{"compound": "Co4GdB4", "space_group": "P4_2/nmc", "method": "r2SCAN meta-GGA", "ΔE_hull [meV per atom]": 22, "cohesive energy [eV per atom]": 5.69, "D(EF) [per eV per atom]": 0.29, "unrenormalized Sommerfeld coefficient γ0 [mJ/(mol K²)]": 6.12, "mass density [g/cm^3]": 8.29}
{"compound": "Sn2Ir3Ba", "space_group": "P6/mmm", "method": "r2SCAN meta-GGA", "ΔE_hull [meV per atom]": 89, "cohesive energy [eV per atom]": 5.31, "D(EF) [per eV per atom]": 0.31, "unrenormalized Sommerfeld coefficient γ0 [mJ/(mol K²)]": 4.44, "mass density [g/cm^3]": 12.52, "energy of formation including the spin-orbit interaction [eV per atom]": -0.300}
{"compound": "CaLa2Rh2", "space_group": "P4/mbm", "method": "r2SCAN meta-GGA", "ΔE_hull [meV per atom]": 70, "cohesive energy [eV per atom]": 4.75, "D(EF) [per eV per atom]": 0.47, "unrenormalized Sommerfeld coefficient γ0 [mJ/(mol K²)]": 5.60, "mass density [g/cm^3]": 6.87}
{"compound": "Rh4MgY2P3", "space_group": "P-4m2", "method": "r2SCAN meta-GGA", "ΔE_hull [meV per atom]": 56, "cohesive energy [eV per atom]": 5.31, "D(EF) [per eV per atom]": 0.36, "unrenormalized Sommerfeld coefficient γ0 [mJ/(mol K²)]": 8.5, "mass density [g/cm^3]": 7.17}
{"compound": "Bi4Pd7Ca3", "space_group": "C2/m", "method": "r2SCAN meta-GGA", "ΔE_hull [meV per atom]": 6, "cohesive energy [eV per atom]": 3.75, "D(EF) [per eV per atom]": 0.41, "unrenormalized Sommerfeld coefficient γ0 [mJ/(mol K²)]": 13.4, "mass density [g/cm^3]": 9.26, "energy of formation including the spin-orbit interaction [eV per atom]": -0.569}
{"compound": "FeB-type PtNd", "measured": "formation enthalpy = -208.8 kJ/mol (direct synthesis calorimetry at 1477 K)", "method": "r2SCAN meta-GGA", "remark": "4f levels left out", "ΔE_hull [meV per atom]": 0.0, "D(EF) [per eV per atom]": 0.53, "unrenormalized Sommerfeld coefficient γ0 [mJ/(mol K²)]": 2.50, "mass density [g/cm^3]": 11.71, "energy of formation including the spin-orbit interaction [eV per atom]": -1.233}
{"compound": "IrV6Ge", "space_group": "Pm-3", "method": "r2SCAN meta-GGA", "ΔE_hull [meV per atom]": 22, "cohesive energy [eV per atom]": 5.33, "D(EF) [per eV per atom]": 0.99, "unrenormalized Sommerfeld coefficient γ0 [mJ/(mol K²)]": 18.64, "mass density [g/cm^3]": 8.85, "energy of formation including the spin-orbit interaction [eV per atom]": -0.458}
{"compound": "HfZrSi", "space_group": "Ima2", "method": "r2SCAN meta-GGA", "ΔE_hull [meV per atom]": 4, "cohesive energy [eV per atom]": 6.38, "D(EF) [per eV per atom]": 0.42, "unrenormalized Sommerfeld coefficient γ0 [mJ/(mol K²)]": 2.97, "mass density [g/cm^3]": 8.69, "energy of formation including the spin-orbit interaction [eV per atom]": -0.805}
{"compound": "Sn3Rh2RuMg3", "space_group": "P-62m", "method": "r2SCAN meta-GGA", "ΔE_hull [meV per atom]": 52, "cohesive energy [eV per atom]": 3.94, "D(EF) [per eV per atom]": 0.41, "unrenormalized Sommerfeld coefficient γ0 [mJ/(mol K²)]": 8.64, "mass density [g/cm^3]": 7.59, "energy of formation including the spin-orbit interaction [eV per atom]": -0.372}
{"compound": "Y8GeP3Se4", "space_group": "R-3m", "method": "r2SCAN meta-GGA", "ΔE_hull [meV per atom]": 0.0, "cohesive energy [eV per atom]": 5.52, "D(EF) [per eV per atom]": 0.31, "unrenormalized Sommerfeld coefficient γ0 [mJ/(mol K²)]": 11.7, "mass density [g/cm^3]": 5.19}
{"compound": "AuNi4Ti", "space_group": "F-43m", "method": "r2SCAN meta-GGA", "ΔE_hull [meV per atom]": 9, "cohesive energy [eV per atom]": 4.75, "D(EF) [per eV per atom]": 0.61, "unrenormalized Sommerfeld coefficient γ0 [mJ/(mol K²)]": 8.70, "mass density [g/cm^3]": 10.84, "energy of formation including the spin-orbit interaction [eV per atom]": -0.312}
{"compound": "AuCaSr2", "space_group": "Cmcm", "method": "r2SCAN meta-GGA", "ΔE_hull [meV per atom]": 25, "cohesive energy [eV per atom]": 2.72, "D(EF) [per eV per atom]": 1.05, "unrenormalized Sommerfeld coefficient γ0 [mJ/(mol K²)]": 9.88, "mass density [g/cm^3]": 4.44, "energy of formation including the spin-orbit interaction [eV per atom]": -0.453}
{"compound": "Hf3ZrAl8", "space_group": "R3m", "method": "r2SCAN meta-GGA", "ΔE_hull [meV per atom]": 5, "cohesive energy [eV per atom]": 4.99, "D(EF) [per eV per atom]": 0.22, "unrenormalized Sommerfeld coefficient γ0 [mJ/(mol K²)]": 6.2, "mass density [g/cm^3]": 6.77, "energy of formation including the spin-orbit interaction [eV per atom]": -0.531}
{"compound": "La2InGa2", "space_group": "Cmmm", "method": "r2SCAN meta-GGA", "ΔE_hull [meV per atom]": 23, "cohesive energy [eV per atom]": 3.92, "D(EF) [per eV per atom]": 0.52, "unrenormalized Sommerfeld coefficient γ0 [mJ/(mol K²)]": 6.15, "mass density [g/cm^3]": 6.66}
{"compound": "AgCuPd14", "space_group": "Amm2", "method": "r2SCAN meta-GGA", "ΔE_hull [meV per atom]": 24, "cohesive energy [eV per atom]": 4.01, "D(EF) [per eV per atom]": 1.07, "unrenormalized Sommerfeld coefficient γ0 [mJ/(mol K²)]": 40.2, "mass density [g/cm^3]": 11.55}
{"compound": "In2AuPd5", "space_group": "Pbam", "method": "r2SCAN meta-GGA", "ΔE_hull [meV per atom]": 6, "cohesive energy [eV per atom]": 4.07, "D(EF) [per eV per atom]": 0.34, "unrenormalized Sommerfeld coefficient γ0 [mJ/(mol K²)]": 6.32, "mass density [g/cm^3]": 12.18, "energy of formation including the spin-orbit interaction [eV per atom]": -0.484}
{"compound": "Ga4InCa5", "space_group": "P4/mmm", "method": "r2SCAN meta-GGA", "ΔE_hull [meV per atom]": 48, "cohesive energy [eV per atom]": 2.91, "D(EF) [per eV per atom]": 0.43, "unrenormalized Sommerfeld coefficient γ0 [mJ/(mol K²)]": 10.2, "mass density [g/cm^3]": 3.93}
{"compound": "BiPr2O2", "space_group": "I4/mmm", "method": "r2SCAN meta-GGA", "remark": "4f levels left out", "ΔE_hull [meV per atom]": 0.0, "D(EF) [per eV per atom]": 0.14, "unrenormalized Sommerfeld coefficient γ0 [mJ/(mol K²)]": 1.65, "mass density [g/cm^3]": 7.52, "energy of formation including the spin-orbit interaction [eV per atom]": -2.776}
{"compound": "Ru2CoV3", "space_group": "Cmmm", "method": "r2SCAN meta-GGA", "ΔE_hull [meV per atom]": 30, "cohesive energy [eV per atom]": 5.49, "D(EF) [per eV per atom]": 0.72, "unrenormalized Sommerfeld coefficient γ0 [mJ/(mol K²)]": 10.20, "mass density [g/cm^3]": 8.82}
{"compound": "AgGaAl2", "space_group": "C2/c", "method": "r2SCAN meta-GGA", "ΔE_hull [meV per atom]": 73, "cohesive energy [eV per atom]": 3.17, "D(EF) [per eV per atom]": 0.33, "unrenormalized Sommerfeld coefficient γ0 [mJ/(mol K²)]": 3.12, "mass density [g/cm^3]": 5.79}
{"compound": "MoCrTe4", "space_group": "P1", "method": "r2SCAN+rVV10", "ΔE_hull [meV per atom]": 103, "cohesive energy [eV per atom]": 3.54, "D(EF) [per eV per atom]": 0.36, "unrenormalized Sommerfeld coefficient γ0 [mJ/(mol K²)]": 5.16, "mass density [g/cm^3]": 6.98, "energy of formation including the spin-orbit interaction [eV per atom]": -0.239}
{"compound": "IrRh2Ni2", "space_group": "R-3m", "method": "r2SCAN meta-GGA", "ΔE_hull [meV per atom]": 71, "cohesive energy [eV per atom]": 5.41, "D(EF) [per eV per atom]": 1.20, "unrenormalized Sommerfeld coefficient γ0 [mJ/(mol K²)]": 14.20, "mass density [g/cm^3]": 13.35, "energy of formation including the spin-orbit interaction [eV per atom]": 0.051}
{"compound": "Al5Ga12Zn2", "space_group": "C2/m", "method": "r2SCAN meta-GGA", "ΔE_hull [meV per atom]": 126, "cohesive energy [eV per atom]": 2.77, "D(EF) [per eV per atom]": 0.34, "unrenormalized Sommerfeld coefficient γ0 [mJ/(mol K²)]": 15.4, "mass density [g/cm^3]": 5.48}
{"compound": "Ag4Ca3Sr3", "space_group": "Amm2", "method": "r2SCAN meta-GGA", "ΔE_hull [meV per atom]": 9, "cohesive energy [eV per atom]": 2.56, "D(EF) [per eV per atom]": 0.77, "unrenormalized Sommerfeld coefficient γ0 [mJ/(mol K²)]": 18.2, "mass density [g/cm^3]": 4.25}